Task: estimate the GGA-PBEsol result for Zn3Ni2Zr (P6/mmm).
Answer: bulk modulus 151 GPa

Q: What does r²SCAN give for Sn4As3P (P4/mmm)?
A: The bulk modulus is 74 GPa.

Q: What does r²SCAN give for Co8Ge (I4/mmm)?
A: The bulk modulus is 191 GPa.

Q: What does SevenNet-0 (machine-learned potential) give for Pb6AgZnLa10 (P-31m)?
A: The bulk modulus is 43 GPa.

Q: What does r2SCAN+U give for CrAl3O6 (R3)?
A: The bulk modulus is 250 GPa.

Task: estimate the r2SCAN+rVV10 result for C8H12CaN2O8 (P2_1/c).
Answer: bulk modulus 33 GPa

Q: What does r²SCAN give for Zn2MnSe3 (Cc)?
A: The bulk modulus is 61 GPa.

Q: What does r²SCAN give for Pd3Ca2O8 (R-3m)?
A: The bulk modulus is 129 GPa.

Task: estimate the r2SCAN+U result for KCr3S2O14H6 (R-3m).
Answer: bulk modulus 58 GPa

Q: What does PET-OMat-S (machine-learned potential) give for Mn5Ge (Cmmm)?
A: The bulk modulus is 86 GPa.

Q: What does r²SCAN give for PdSc (Pnma)?
A: The bulk modulus is 108 GPa.

Task: estimate the r²SCAN result for Zn4MgSc (F-43m).
Answer: bulk modulus 83 GPa

Q: What does r2SCAN+rVV10 give for Co2CaGeO6 (R-3)?
A: The bulk modulus is 138 GPa.

Task: estimate the GGA-PBEsol result for ZnMg3Ni6W2 (I4mm).
Answer: bulk modulus 150 GPa

Q: What does SevenNet-l3i5 (machine-learned potential) give for Sr2KO6I (R-3)?
A: The bulk modulus is 48 GPa.

Task: estimate the r²SCAN result for IrRh2Ge4 (C2/m).
Answer: bulk modulus 133 GPa

Q: What does r2SCAN+rVV10 give for Tl6SeS2 (P31m)?
A: The bulk modulus is 23 GPa.

Task: estimate the r2SCAN+rVV10 result for Ba2ThSn2P4 (P-3m1).
Answer: bulk modulus 55 GPa

Q: What does r²SCAN give for Mn3Ti2La (P4/mmm) (remark: doubtful)?
A: The bulk modulus is 55 GPa.

Q: What does r²SCAN give for LaZrPd6 (P4/mmm)?
A: The bulk modulus is 145 GPa.

Task: estimate the r²SCAN result for CuNi3Co2 (P4/mmm).
Answer: bulk modulus 211 GPa

Q: What does rev-vdW-DF2, Reuss's bound, as under hydrostatic pressure give for magnesite (MgCO3)?
A: The bulk modulus is 106 GPa.
In the lab, it shows a bulk modulus of 111 GPa (calcite-type rhombohedral, single crystal, single-crystal XRD under pressure).

Task: estimate the r²SCAN result for ScPt2Sn (Cmcm).
Answer: bulk modulus 141 GPa

Q: What does PET-MAD-S 1.6 (machine-learned potential) give for Ti4Mg3 (P6/mmm)?
A: The bulk modulus is 78 GPa.

Task: estimate the vdW-DF-C09 result for NiRuSc2 (Fm-3m).
Answer: bulk modulus 146 GPa

Task: estimate the revTPSS result for rock-salt KBr.
Answer: bulk modulus 13 GPa
Experiment gives KBr (Fm-3m) a bulk modulus of 14.8 GPa (NaCl structure, 298 K, adiabatic).

Q: What does r²SCAN give for HfPdAu (I4mm)?
A: The bulk modulus is 177 GPa.

Task: estimate the GGA-PBEsol result for ZnAu2Ni (P4/mmm).
Answer: bulk modulus 172 GPa

Task: estimate the GGA-PBEsol result for AgLiB2Te4 (I-4).
Answer: bulk modulus 55 GPa

Task: estimate the r2SCAN+U result for PtCoCa2O6 (P-1).
Answer: bulk modulus 167 GPa

Q: What does PET-OMat-S (machine-learned potential) give for NiRhHf2 (P4/mmm)?
A: The bulk modulus is 159 GPa.

Q: What does r²SCAN give for Al3Ga2ZnTa2 (P-4m2)?
A: The bulk modulus is 144 GPa.